1. Rb3HgF6 in P2_1/c: r²SCAN average Bader volume per Rb atom 26.6 Å^3, average Bader volume per Hg atom 15.9 Å^3, average Bader volume per F atom 17.7 Å^3
2. GaAlO3 in R-3: r²SCAN bulk modulus B0 245 GPa
3. CBrN in I4mm, at p = 2 GPa: HSE06+BSE median optical excitation energy 7.080 eV
4. amorphous W75Hf11Ni8Si6: r²SCAN (remark: a learned potential made the glass; some cells are partly ordered; this method failed its lab check) thermal conductivity κ at 100 K 1.98 W/mK, thermal conductivity κ at 150 K 2.82 W/mK, thermal conductivity κ at 200 K 3.63 W/mK, thermal conductivity κ at 250 K 4.44 W/mK, thermal conductivity κ at 400 K 6.90 W/mK, thermal conductivity κ at 500 K 8.55 W/mK
5. AuCu3-type ScIn3: r²SCAN superconducting pairing gap 0.23 meV, relative spread of the superconducting gap 17 %, London magnetic penetration depth 39 nm, coherence length in the superconducting state 460 nm, electronic specific heat coefficient γ including electron-phonon enhancement 8.1 mJ/(K² mol of formula units), N(EF) for both spins 0.55 per eV per atom
6. RbBeTiSe3 in P2_1/m: r2SCAN+rVV10 theoretical bandgap energy 0.0 eV
7. Ba2Mg3AlSn4 in P-4m2: r²SCAN volume per atom 29 Å3/atom
8. CsRbHgF6 in P3m1: HSE06 magnitude of the largest Hg magnetic moment within atomic spheres 0.59 μ_B, magnitude of the largest F magnetic moment within atomic spheres 0.24 μ_B
9. NiRhSe4 in P2/m: r2SCAN+rVV10 volume per atom 19 Å3/atom
10. PtInSb in P4/nmm: r²SCAN real part of the relative permittivity at 633 nm -1.4, imaginary relative permittivity (2nk) at 633 nm 16
11. NbNi4Ag in F-43m: r²SCAN lightness (L*) 80, CIE 1976 a* coordinate 1, CIE b* 0.00, chroma in the CIE L*a*b* colour space 1
12. Cu4Ga3AlTe8 in P-4: r2SCAN+rVV10 theoretical density 5.82 g/cc, formation energy with respect to competing phases 0 meV per atom, E_coh 3.43 eV atom⁻¹
13. ZrZn2Al5 in I4/mmm: r²SCAN average Bader volume per Zr atom 16.4 Å^3, average Bader volume per Zn atom 17.3 Å^3, average Bader volume per Al atom 16.0 Å^3
14. Fr2CrI4 in I4/mmm: r2SCAN+U+rVV10 Cr-projected spin moment magnitude from a calculation with spin-orbit coupling 3.84 μ_B, total spin magnetization with SOC 4.01 μB per formula unit
15. GdBiO4 in P2_1/c: HSE06 theoretical bandgap energy 2.2 eV
16. Ta2ZnAl in Amm2: LDA density of electronic states g(E) within roughly 0.4 eV on either side of the Fermi level 0.482 states/eV per atom
17. LaB2C2 in I4/mcm: r²SCAN volume per atom 12 Å3/atom; vs measured: LaB2C2 (P4/mbm): volume = 11.55 Å³/atom (diffraction)
18. Sc2Zr3Fe2 in C2/m: r²SCAN avg. spin mag. moment per Fe integration sphere 1.56 μ_B
19. CsNa2CuS2 in I4/mmm: r2SCAN+rVV10 conduction-band density-of-states effective mass 0.37 m₀, CB effective density of states at 300 K 5.6e+18 cm⁻³, CB1–CB2 separation 1.13 eV, mh* 2.2 m₀, valence band DOS mass 4.7 m₀, VB effective density of states at 300 K 2.6e+20 cm⁻³
20. MnCoCuZn in F-43m: r²SCAN magnetic moment on the manganese atom 3.55 μ_B, magnetic moment on the cobalt atom 1.57 μ_B, magnetic moment on the copper atom 0.11 μ_B, magnetic moment on the zinc atom -0.06 μ_B
21. CaRhTeO6 in P-31c: r2SCAN shifted to the HSE06 gap n⊥c (λ = 589 nm) 2.58, c-axis refractive index at 589 nm 1.76
22. AgIrF6 in I-4m2: r²SCAN net magnetization 0.0 μ_B/atom
23. RbLiS in P4/nmm: r²SCAN theoretical density 2.93 g/cc, formation energy with respect to competing phases -28 meV per atom, E_coh 3.15 eV atom⁻¹
24. BaSe2 in C2/c, Ba vacancy (VBa), growth conditions most conducive to defect formation: r2SCAN+rVV10 with HSE06 band edges (remark: further charges may be stable) formation energy E_f of the defect with charge +2 for a Fermi level at the top of the valence band 1.61 eV, formation energy E_f of the defect with charge +1 for a Fermi level at the top of the valence band 1.67 eV, formation energy E_f of the defect with charge 0 for a Fermi level at the top of the valence band 2.19 eV, formation energy E_f of the defect with charge -1 for a Fermi level at the top of the valence band 2.82 eV, formation energy E_f of the defect with charge -2 for a Fermi level at the top of the valence band 3.78 eV